r²SCAN gives BBa2GePt6 in No. 166 (remark: metallic, and in good metals electrons carry most of the heat) a bulk over shear modulus of 4.47, a longitudinal sound speed of 3.53 km/s, a transverse sound speed of 1.47 km/s, a mean sound speed of 1.66 km/s, a Debye temperature of 184 K and a minimum lattice thermal conductivity of 0.50 W/(m K).

r²SCAN predicts that the Ba-Y-Zn compound BaY4Zn5 in No. 123 has a mean Bader charge (Ba) of 0.99 e, a mean Bader charge (Y) of 1.48 e and a mean Bader charge (Zn) of -1.39 e.

r²SCAN predicts that LaRhN (lanthanum rhodium nitride) in No. 131 has a bulk modulus of 142 GPa.

a hybrid's calculation of manganese's light (HSE06 ΔSCF on r2SCAN+U's structure, scaled to measurement) gives ZnBeSe2 (zinc beryllium selenide) in No. 122 an energy of Mn²⁺'s emission of 2.089 eV.

r2SCAN+rVV10 with HSE06 band edges gives a film of Zr (0001) on YF3 (111) an electron barrier of 2.92 eV.

r2SCAN + spin-orbit coupling predicts that Ti2NiRuSb2 in I-42d (remark: The undoped crystal's own electrons and holes change the coefficient by 10 μV/K or more up to 10¹⁹ per cm³ at 600 K and up to 10²⁰ at 900 K, and the second set's often at heavier doping and lower temperature too. Those values, of which some even have their sign reversed, hang on the gap, and on giving electrons and holes the same relaxation time. HSE06 gives these bands a gap of 0.75 eV) has a undoped conductivity over relaxation time (a, 300 K) of 0.00022 ×10¹⁸ per Ω m s, a undoped conductivity over relaxation time (a, 600 K) of 0.068 ×10¹⁸ per Ω m s, a undoped conductivity over relaxation time (a, 900 K) of 0.64 ×10¹⁸ per Ω m s, a undoped conductivity over relaxation time (c, 300 K) of 0.00017 ×10¹⁸ per Ω m s, a undoped conductivity over relaxation time (c, 600 K) of 0.049 ×10¹⁸ per Ω m s and a undoped conductivity over relaxation time (c, 900 K) of 0.43 ×10¹⁸ per Ω m s.

r²SCAN predicts that Ca3K2O10Si3 in No. 2 has an elastic constant (C44) of 49.9 GPa, an elastic constant (C55) of 42.8 GPa, an elastic constant (C66) of 46.7 GPa, an elastic constant (C14) of -7.1 GPa, an elastic constant (C15) of -5.2 GPa and an elastic constant (C16) of -8.8 GPa.

HSE06 gives As3Ga4In3Sb4 in No. 160 a calculated band gap of 0.00 eV.

r²SCAN predicts that the (10-11) surface of Ti9Mo6N14 in P63/mcm has a surface energy of 2.33 J/m2.

r²SCAN predicts that the La-Cu-Au compound LaCuAu in No. 187 has a field gradient's asymmetry (La) of 0.00, a field gradient Vzz (Cu) of 6.89 ×10²¹ V/m² and a field gradient's asymmetry (Cu) of 0.00.

r²SCAN gives Y2Si2O7 in P21/m (+2% biaxial strain in the (001) plane) (remark: doubtful) a hole mass (harmonic mean over directions) of 4.408 m_e.

r²SCAN predicts that AlF6H6KO2 in No. 205 (at T = 300 K) has a frequency below which heat is carried in 100 nm grains (50%) of 46 cm-1 and a frequency below which heat is carried in 100 nm grains (90%) of 223 cm-1.

r2SCAN+rVV10 predicts that V3MoN2 in P3m1 has a volume of 10.8 Å³/atom.

r2SCANh predicts that a neutral O monovacancy in pyrochlore Er2O7Ti2 (in the oxygen-rich limit) has a formation energy of 5.35 eV.

r²SCAN predicts that TiTe (titanium telluride) in No. 194 has a highest mode slope of 6.6 cm-1/GPa, a highest mode Gruneisen parameter of 1.39, a least Gruneisen parameter of modes from 50 cm-1 of 1.38 and a bulk modulus of 53 GPa.

r²SCAN gives the Ta-Nb-Rh compound TaNb2Rh5 in No. 55 an absorption of a small sphere in water (400 to 700 nm) of 8.5 μm²/μm³ and an absorption of a small sphere in water (700 to 1350 nm) of 3.4 μm²/μm³.

r²SCAN gives 6H hexagonal perovskite Ba3O9SrTa2 (remark: without LO-TO splitting) a highest zone-center phonon of 817 cm-1.

PBEsol+DMFT at 600 K with a fixed double counting, paramagnetic gives the Li-La-Ni compound LiLaNi in No. 62 (double counting: fixed, bands: pbesol, kelvin: 600) a paramagnet's gap by DMFT of 0.0 eV, a mass enhancement by DMFT of 1.07, an electronic heat capacity coefficient γ by DMFT, per formula unit of 5.1 mJ/(mol K²), a paramagnet's largest lasting local moment along one axis by DMFT of 0.02 μB and a largest instantaneous local moment along one axis by DMFT of 0.97 μB.

r2SCAN+U predicts that Zn2MnTeO6 in C2/c (at 600 K) has a frequency below which heat is carried in 100 nm grains (50%) of 62 cm-1 and a frequency below which heat is carried in 100 nm grains (90%) of 163 cm-1.

r2SCAN+rVV10 gives Hg6As2ICl2 in P-1 a plasma frequency of 3.34 eV, a rms Fermi velocity of 13.5 ×10⁵ m/s, a resistivity times mean free path of 62.1 ×10⁻¹⁶ Ω m², a lowest plasma frequency of 0.53 eV, a highest plasma frequency of 5.67 eV and a resistivity times mean free path along best axis of 21.9 ×10⁻¹⁶ Ω m².

r2SCAN+U predicts that LaUPu2O8 (lanthanum uranium plutonium oxide) in No. 47 has an electrons per atom (filled shells, U 5f) of 2.5, a band centre from the valence band top (filled shells, U 5f) of -1.93 eV, an electrons per atom (filled shells, Pu 6d) of 1.3, a band centre from the valence band top (filled shells, Pu 6d) of -4.09 eV, an electrons per atom (filled shells, Pu 5f) of 4.7 and a band centre from the valence band top (filled shells, Pu 5f) of -2.05 eV.

r2SCAN+rVV10 gives amorphous Si94Al6 oxynitride with 13% N (remark: a learned potential made the glass) a harmonic heat capacity (100 K) of 0.242 J/(g K), a harmonic heat capacity (150 K) of 0.395 J/(g K), a harmonic heat capacity (200 K) of 0.525 J/(g K), a harmonic heat capacity (250 K) of 0.635 J/(g K), a harmonic heat capacity (300 K) of 0.729 J/(g K) and a harmonic heat capacity (400 K) of 0.872 J/(g K).

r²SCAN predicts that Y5GaS4 in I4/m has an interband ε2 (0.5 eV) of 27, an interband ε2 (0.75 eV) of 18, an interband ε2 (1 eV) of 10, an interband ε2 (1.25 eV) of 9.9, an interband ε2 (1.5 eV) of 12 and an interband ε2 (2 eV) of 8.7.

r²SCAN predicts that EuCu2Sb2 (europium copper antimonide) in No. 129 has a volume of 21.8 Å³/atom.

r²SCAN predicts that the Sc-Au-In compound ScAu2In in No. 123 has a field gradient Vzz (Sc) of 0.27 ×10²¹ V/m², a field gradient's asymmetry (Sc) of 0.00, a quadrupole coupling size (Sc) of 1.43 MHz, a highest NQR line (Sc) of 0.306 MHz, a field gradient Vzz (In) of -13.9 ×10²¹ V/m² and a field gradient's asymmetry (In) of 0.00.

r2SCAN+U gives BaEuCu2S2F2 in P4mm a mean spins with what they induce (Eu) of 6.99 μB.

r2SCAN+U gives Er2Mn2O7 pyrochlore (remark: 4f levels left out; 4f moments left out) a gap slope with pressure of 26.1 meV/GPa, a calculated gap slope with log volume of -5.61 eV, a calculated least direct gap slope with log volume of -6.20 eV, a log moment slope with log volume of 0.61 and a hydrostatic bulk modulus of 215 GPa.

HSE06 gives MoGa6 in Fm-3m a density of states within about 0.2 eV of the Fermi level of 0.672 states/eV per atom.

r²SCAN predicts that O6SrTcTe in No. 149 has an electron density of states mass of 4.9 m_e, an effective density of conduction states at 300 K of 2.7e+20 per cm³, a distance to the next conduction band of its spin of 0.41 eV, a hole mass of 6.8 m_e, a hole density of states mass of 12 m_e and an effective density of valence states at 300 K of 1e+21 per cm³.

r2SCAN+rVV10 gives the AgClO4Pb4(101) surface in No. 85 (terminated by Pb over Pb, from the bulk band edges) a surface ionization energy of 4.99 eV.

r²SCAN predicts that the Sc-Pd-Sn compound ScPd3Sn in No. 62 has a shear modulus of 32 GPa and a Young's modulus of 89 GPa.

r2SCAN+U predicts that NaSr2CrF8 in P21/c has an elastic constant (C11) of 70.0 GPa, an elastic constant (C12) of 47.7 GPa, an elastic constant (C13) of 28.9 GPa, an elastic constant (C22) of 112 GPa, an elastic constant (C23) of 34.8 GPa and an elastic constant (C33) of 112 GPa.